Calculated properties

rev-vdW-DF2 predicts that rhombohedral AlBiO3 in R3c (+6.75% shear strain between [1-100] and [11-20]) has a theoretical lowest direct bandgap of 2.757 eV.
r2SCAN+SOC gives mobile electrons in Bi2Ca2O7 in Imma (remark: The undoped crystal's own electrons and holes change the coefficient by 10 μV/K or more up to 10¹⁸ per cm³ at 900 K, and the second set's often at heavier doping and lower temperature too. Those values hang on the gap, and on giving electrons and holes the same relaxation time. r2SCAN usually makes a gap too narrow. HSE06 gives these bands a gap of 1.93 eV) a S (900 K, doping 1e+18 cm⁻³) of -469 μV K⁻¹, a S (900 K, doping 1e+19 cm⁻³) of -291 μV K⁻¹ and a S (900 K, doping 1e+20 cm⁻³) of -122 μV K⁻¹.
PET-OMat-S (machine-learned potential) predicts that MoTiNb2 in P4/mmm has a ΔEf of 0.0 eV atom⁻¹.
DFT (r2SCAN) predicts that ZnBa2Si in Amm2 has an interband contribution to ε2 at 3 eV of 9.9 and an interband contribution to ε2 at 5 eV of 4.7.
DFT (r2SCAN) predicts that LaAs2P3 in P2_1/m has a real permittivity ε′ at 633 nm of 18 and an imaginary part of the dielectric constant at a wavelength of 633 nm of 9.6.
DFT-LDA predicts that VPt3 in Pm-3m has a ΘD (elastic) of 361.7 K.
DFT (r2SCAN) predicts that RhRu3Zr4 in Pmmm has a Zr 4d electron count per atom (filled states) of 2.9, an EF-referenced center of mass of the occupied Zr 4d partial DOS of -3.11 eV, a Ru 4d electron count per atom (filled states) of 7.4, an EF-referenced center of mass of the occupied Ru 4d partial DOS of -2.93 eV, a Rh 4d electron count per atom (filled states) of 8.3 and an EF-referenced center of mass of the occupied Rh 4d partial DOS of -3.42 eV.
r2SCAN+rVV10 predicts that C20H14N6PdS4 in P-1 has an elastic stiffness constant C11 of 22.9 GPa, an elastic stiffness constant C12 of 7.9 GPa, an elastic stiffness constant C13 of 11.3 GPa, an elastic stiffness constant C22 of 16.0 GPa, an elastic stiffness constant C23 of 11.4 GPa and an elastic stiffness constant C33 of 41.0 GPa.
r2SCAN+U gives Sr2CrSnO6 in C2/m a Cr quadrupolar coupling constant CQ (absolute value) of 29.7 MHz, a position of the highest-frequency peak in the chromium NQR spectrum of 14.8 MHz, a tin electric field gradient (Vzz) of -5.02 ×10²¹ V/m² and a Sn quadrupolar asymmetry parameter ηQ of 0.19.
r2SCAN+SOC predicts that Sr2ZnAsN in P21/m (remark: The undoped crystal's own electrons and holes change the coefficient by 10 μV/K or more up to 10¹⁸ per cm³ at 900 K, and the second set's often at heavier doping and lower temperature too. Those values hang on the gap, and on giving electrons and holes the same relaxation time. r2SCAN usually makes a gap too narrow) has a largest principal value of the undoped σ/τ tensor at 600 K of 0.00072 ×10¹⁸ per Ω m s, a largest principal value of the undoped σ/τ tensor at 900 K of 0.043 ×10¹⁸ per Ω m s, an undoped electrical conductivity normalised by relaxation time τ (second principal axis, 600 K) of 0.00014 ×10¹⁸ per Ω m s, an undoped electrical conductivity normalised by relaxation time τ (second principal axis, 900 K) of 0.0081 ×10¹⁸ per Ω m s, a smallest eigenvalue of the σ/τ tensor at zero doping and 600 K of 8.1e-05 ×10¹⁸ per Ω m s and a smallest eigenvalue of the σ/τ tensor at zero doping and 900 K of 0.0043 ×10¹⁸ per Ω m s.
DFT (r2SCAN) predicts that SiO2 in P-1 has a volume per atom of 19 A^3/atom. In the lab, SiO2 (P3121) shows a volume of 12.56 Å³/atom (diffraction).
r2SCAN+rVV10 predicts that ZnCdHg2Te4 in P-42m (temperature: 300) has a lattice thermal conductivity along the c axis at room temperature (BTE, r2SCAN) of 0.65 W/(m K).
r2SCAN+rVV10 predicts that 1T-VSe2 (remark: has imaginary modes) has a largest imaginary phonon frequency of -21 cm⁻¹ and a frequency of the highest phonon mode of 319 cm⁻¹.
DFT (r2SCAN) gives V6FeSn in Pm-3 a theoretical density of 7.17 g/cc, an E_compound − E_competing phases of 86 meV per atom, a cohesive energy per atom of 4.52 eV atom⁻¹ and a density of states at the Fermi energy of 0.94 per eV per atom.
DFT (PBEsol) predicts that Ta2BaO6 in P4/mmm (on the lattice of SrTa2O6) has a lowest optical phonon frequency at Γ (imaginary shown as negative) of 72.33 cm⁻¹.
DFT (r2SCAN) predicts that TlCd(NO2)3 in R3 has a distance to the convex hull of 106 meV per atom, a cohesive energy per atom of 3.63 eV atom⁻¹, a theoretical density of 4.93 g/cc and a formation energy E_f calculated with spin–orbit coupling (SOC) of -0.473 eV atom⁻¹.
DFT (r2SCAN) gives Zr3YN4 in Pm-3m a real permittivity ε′ at 633 nm of -8.9 and an imaginary part of the dielectric constant at a wavelength of 633 nm of 1.0.
vdW-DF3-opt2 gives diamond cubic Si in Fd-3m (remark: without LO-TO splitting) a highest phonon wavenumber at q = 0 (without LO–TO splitting) of 507 cm⁻¹. In the lab, it shows a highest zone-centre phonon of 520 cm⁻¹ (diamond cubic, single crystal, micro-Raman).
PBEsol+DMFT gives a neutral Mg antisite on the Mn site in MnMgLi2F6 in R3 (40-atom cell) a largest local d moment surviving at long times in the paramagnet of 4.917 Bohr magnetons and a maximum equal-time d-shell moment of 4.925 Bohr magnetons.
HSE12 gives CaCu4P2 in R-3m a density of states within about 0.2 eV of the Fermi energy of 0.065 states/eV per atom.
r2SCAN+rVV10 with HSE06 band edges predicts that a GaN(10-10) [P6_3mc]/MgGeN2(100) [Pna2_1] junction, fit 2 has a valence band offset of GaN with respect to MgGeN2 of 0.534 eV and a conduction band offset of GaN with respect to MgGeN2 of -0.432 eV.
DFT (r2SCAN) predicts that PdTe2 in P-3m1 has a √⟨v_F²⟩ of 7.82 10⁵ m/s, an a-axis plasma energy ħω_p of 5.76 eV, a b-axis plasma frequency of 5.76 eV, a plasma frequency ωp along c of 5.26 eV and an average in-plane plasma frequency (r2SCAN) of 5.76 eV.
r2SCAN+rVV10 gives GaHgBr in P3m1 a total DOS at the Fermi energy calculated with SOC of 0.03 per eV per atom.
r2SCAN+rVV10 shifted to the HSE06 gap predicts that ZrNa2GeTe4 in P2/m has a refractive index n (λ → ∞) of 3.59, an electronic dielectric constant of 12.9, a refractive index at 589 nm of 2.60, an optical anisotropy Δn in the long-wavelength limit of 0.998, a birefringence (λ = 589 nm) of 1.172 and a photon energy at which the direct absorption coefficient reaches 1 μm⁻¹ of 1.15 eV.
r2SCAN+rVV10 predicts that TiCoSe4 in P2/m has a ⟨V_Bader⟩(Co) of 10.3 Å3, a ⟨V_Bader⟩(Ti) of 9.3 Å3 and a ⟨V_Bader⟩(Se) of 25.7 Å3.
r2SCAN+rVV10 gives V2CrTe6 in C2/m a ħω_p of 2.61 eV, a vF,rms of 4.30 ×10⁵ m/s, an electrical resistivity times electron MFP of 36.2 ×10⁻¹⁶ Ω m², a lowest plasma frequency ωp of 1.97 eV, an ωp,max of 2.95 eV and a ρλ product along the best axis of 29.2 ×10⁻¹⁶ Ω m².
DFT (r2SCAN) gives NbWMo2 in Immm (remark: metallic, and in good metals electrons carry most of the heat) a bulk modulus divided by modulus of rigidity of 2.23, a compressional wave velocity of 5.86 km s⁻¹, a transverse acoustic velocity of 3.10 km s⁻¹, an average elastic wave velocity vm of 3.47 km s⁻¹, a Debye temperature θD of 408 K and a minimum lattice thermal conductivity of 1.0 W/(m K).
r2SCAN+rVV10 gives SiO2(101) [P4_12_12] with a BaAgSb(0001) [P6_3/mmc] overlayer a minimum atom–atom distance between film and substrate of 2.43 angstrom and an interface dipole potential step ΔV of -5.48 eV.
DFT (r2SCAN) predicts that a neutral K vacancy in KLiSe in P4/nmm (K-rich) has a defect formation energy without geometry optimisation of 3.33 eV.
DFT (r2SCAN) predicts that AgTiB in R-3m has a ⟨V_Bader⟩(Ti) of 10.4 Å3, a ⟨V_Bader⟩(Ag) of 20.1 Å3 and a ⟨V_Bader⟩(B) of 8.9 Å3.
DFT (r2SCAN) predicts that AlIn2Sc3 in P4/mmm has a ΔEf of -0.5 eV atom⁻¹.
DFT (r2SCAN) predicts that Au3Ta in P-6m2 has a partial DOS of Ta 5d states at EF per eV and Ta atom of 0.84 and a partial DOS of Au 5d states at EF per eV and Au atom of 0.087.